DFT results

Formula & Symmetry & System & Method & Remark & Result & expt. \\
\hline
CuGePS & R3m & point defect P$_\text{S}$ & r2SCAN with HSE06 band edges & - & number of unpaired electrons (q = 0) 1; number of unpaired electrons (q = -1) 0.00 & - \\
BaCaSi & Pnma & - & HSE06+SOC & - & a-axis electrical conductivity per relaxation time σ/τ of the undoped material at 600 K 0.0067 ×10¹⁸ per Ω m s; a-axis electrical conductivity per relaxation time σ/τ of the undoped material at 900 K 0.10 ×10¹⁸ per Ω m s; conductivity-to-relaxation-time ratio (undoped, b direction, 600 K) 0.016 ×10¹⁸ per Ω m s; conductivity-to-relaxation-time ratio (undoped, b direction, 900 K) 0.25 ×10¹⁸ per Ω m s; σ$_{cc}$/τ at zero doping and T = 600 K 0.0067 ×10¹⁸ per Ω m s; σ$_{cc}$/τ at zero doping and T = 900 K 0.10 ×10¹⁸ per Ω m s & - \\
C$_{20}$H$_{31}$N$_{8}$O$_{11}$V$_{3}$Zn$_{2}$ & P1 & - & r2SCAN+rVV10 & - & stiffness matrix element C$_{44}$ 10.3 GPa; stiffness matrix element C$_{55}$ 12.2 GPa; stiffness matrix element C$_{66}$ 6.6 GPa; stiffness matrix element C$_{14}$ -2.2 GPa; stiffness matrix element C$_{15}$ 0.1 GPa; stiffness matrix element C$_{16}$ -3.1 GPa & - \\
CaAgScS$_{3}$ & P2$_{1}$/m & - & DFT (r2SCAN) & - & bulk elastic modulus 61 GPa & - \\
tetragonal BaTiO3 & P4mm & - & DFT (r2SCAN) & - & P$_{s}$ 40.0 μC/cm²; barrier height for polarisation switching, upper bound 6.7 meV atom⁻¹; upper limit on the depth of the polar energy well 6.7 meV atom⁻¹; upper bound on the ideal switching field 3.2 MV/cm; total-energy difference E(nonpolar reference) − E(polar) 6.7 meV atom⁻¹ & spontaneous polarisation 26 μC/cm² \\
WGe$_{2}$/InAlP$_{2}$ (001) interface & - & - & DFT (r2SCAN) & - & specific interfacial energy 1.27 J m-2 & - \\
WMn$_{2}$AlB$_{4}$ & Pmmm & - & DFT (PBEsol) & - & mean atomic volume 9 Å³/atom & - \\
Y4AgTeSe2 & P2/m & - & r2SCAN+rVV10 & - & heat of formation -1.5 eV/atom & - \\
Gd$_{3}$ScO$_{6}$ & R-3 & - & DFT (r2SCAN) & - & in-plane electron effective mass m*$_{ab}$ 0.97 m0; electron effective mass along [001] 0.82 m0 & - \\
Ta$_{2}$WSe$_{2}$S$_{4}$ & P3m1 & - & r2SCAN+rVV10 & - & mean atomic volume 21 Å³/atom & - \\
GaSiBO$_{5}$ & P2$_{1}$/c & - & DFT (r2SCAN) & - & net magnetization 0.0 μ_B/atom & - \\
Rb$_{3}$AuSi$_{4}$ & Pmmn & - & hybrid DFT (HSE06) & - & calculated minimum direct band gap 1.56 eV; calculated band-gap energy (incl. SOC) 1.22 eV; calculated lowest direct energy gap with spin–orbit effects 1.48 eV & - \\
V$_{2}$RuRh$_{3}$ & P2/m & - & DFT (r2SCAN) & - & stiffness matrix element C$_{44}$ 107 GPa; stiffness matrix element C$_{55}$ 109 GPa; stiffness matrix element C$_{66}$ 120 GPa; stiffness matrix element C$_{15}$ -8.9 GPa; stiffness matrix element C$_{25}$ 8.1 GPa; stiffness matrix element C$_{35}$ 6.5 GPa & - \\
Na3Cu(CO3)(PO4) & P21/m & - & DFT (r2SCAN) & - & convex hull distance ΔE$_{hull}$ 0.0 meV atom⁻¹; E$_{coh}$ per atom 4.87 eV/atom; mass per unit volume 3.21 g/cc & - \\
La3As2Bi & P-3m1 & - & PBEsol+U+SOC & - & calculated band-gap energy 0.0 eV & - \\
Sc$_{3}$Ni$_{4}$Ge$_{4}$ & Immm & - & DFT (r2SCAN) & - & DOS at the Fermi level 0.46 per eV per atom & - \\
super-Cmcm InSb & - & - & r2SCAN+rVV10 & - & heat of formation -0.1 eV/atom & InSb (F-43m): formation enthalpy -7.44 kcal/mol, or -0.161 eV/atom (298 K) \\
orthorhombic Sr2ScAlSe5 & Cmc2_1 & - & r2SCAN and r2SCAN+rVV10 & - & high-frequency dielectric constant ε$_{∞}$ 5.92; ionic dielectric constant ε$_{ion}$ 7.65; index of refraction (n) 2.43; Δn 0.095; optical reflectivity at photon energies below E$_{g}$ 0.174; electronic polarizability 34.2 Å³ per formula unit & - \\
RbCrSe$_{2}$ & P-3m1 & - & DFT (r2SCAN) & - & largest single-site spin moment (m$_{max}$) 3.210 μB & - \\
ScPt$_{2}$Cu & P4/mmm & - & DFT (r2SCAN) & - & heat of formation -1.0 eV/atom & - \\
C$_{10}$H$_{9}$ClN$_{2}$O & P-1 & - & HSE06+D3 & - & mean atomic volume 10 Å³/atom & volume 10.47 Å³/atom (294 K, diffraction) \\
CaLa$_{4}$Au$_{5}$ & P4/mmm & - & DFT (r2SCAN) & metallic, and in good metals electrons carry most of the heat & B/G 3.02; longitudinal elastic wave velocity (v$_{l}$) 3.06 km/s; transverse sound velocity 1.47 km/s; average sound velocity 1.65 km/s; θ$_{D}$ 165 K; κ$_{L}$,min 0.38 W/m·K & - \\
MgMoO4 & C2/c & - & r2SCAN+rVV10 & - & electric field gradient V$_{zz}$ at Mg 0.94 ×10²¹ V/m²; asymmetry parameter of the electric field gradient at Mg 0.32; abs(C$_{Q}$) for Mg 4.52 MHz; highest-frequency Mg NQR line 1.33 MHz; electric field gradient V$_{zz}$ at Mo 13.2 ×10²¹ V/m²; asymmetry parameter of the electric field gradient at Mo 0.47 & - \\
wurtz-stannite Ag$_{2}$CdGeS$_{4}$ & - & point defect V$_\text{Ag}$ & hybrid DFT (HSE06) & further charges may be stable & E(+/−) - E$_{VBM}$ 0.15 eV; E$_{CBM}$ - E(+/−) 1.61 eV & - \\
double perovskite Sr$_{2}$AlTaO$_{6}$ & - & under biaxial strain of +1% in the (110) plane & DFT (r2SCAN) & - & mean atomic volume 12 Å³/atom & - \\
Hg$_{3}$SeTe$_{2}$ & P3m1 & - & DFT (r2SCAN) & - & mass per unit volume 7.735 g/cc; average nearest-neighbor distance 2.760 Å; a-axis lattice constant 4.561 Å; lattice parameter c 11.15 Å; mean Hg-site bond distance (CN = 4) 2.793 Å & - \\
CaCo$_{12}$B$_{6}$ & R-3m & - & DFT (r2SCAN) & - & net magnetization 0.5 μ_B/atom & - \\
LiMgN & Pnma & - & DFT (r2SCAN) & - & stiffness matrix element C$_{44}$ 69.8 GPa; stiffness matrix element C$_{55}$ 76.9 GPa; stiffness matrix element C$_{66}$ 125 GPa & - \\
HgZnSe2 & P63mc & - & DFT (r2SCAN) & - & Voigt–Reuss–Hill shear modulus 19.47 GPa; E$_{Hill}$ 52.31 GPa; stiffness matrix element C11 78.39 GPa; stiffness matrix element C12 42.84 GPa; stiffness matrix element C13 39.34 GPa & - \\
rhombohedral RbNaAl2Cl8 & R-3 & - & r2SCAN+rVV10 & - & average volume of rubidium atoms by Bader partitioning 28.9 Å³; average volume of sodium atoms by Bader partitioning 9.4 Å³; average volume of aluminum atoms by Bader partitioning 4.5 Å³; average volume of chlorine atoms by Bader partitioning 33.7 Å³ & - \\
Mg$_{4}$ZrPd$_{5}$ & P4/mmm & - & DFT (r2SCAN) & - & Fermi-level DOS projected onto Zr 4d orbitals (per eV per Zr atom) 1.18; Fermi-level DOS projected onto Pd 4d orbitals (per eV per Pd atom) 0.21 & - \\
ZnSn2O5 & Cmcm & - & hybrid DFT (HSE06) & - & calculated band-gap energy 2.8 eV & - \\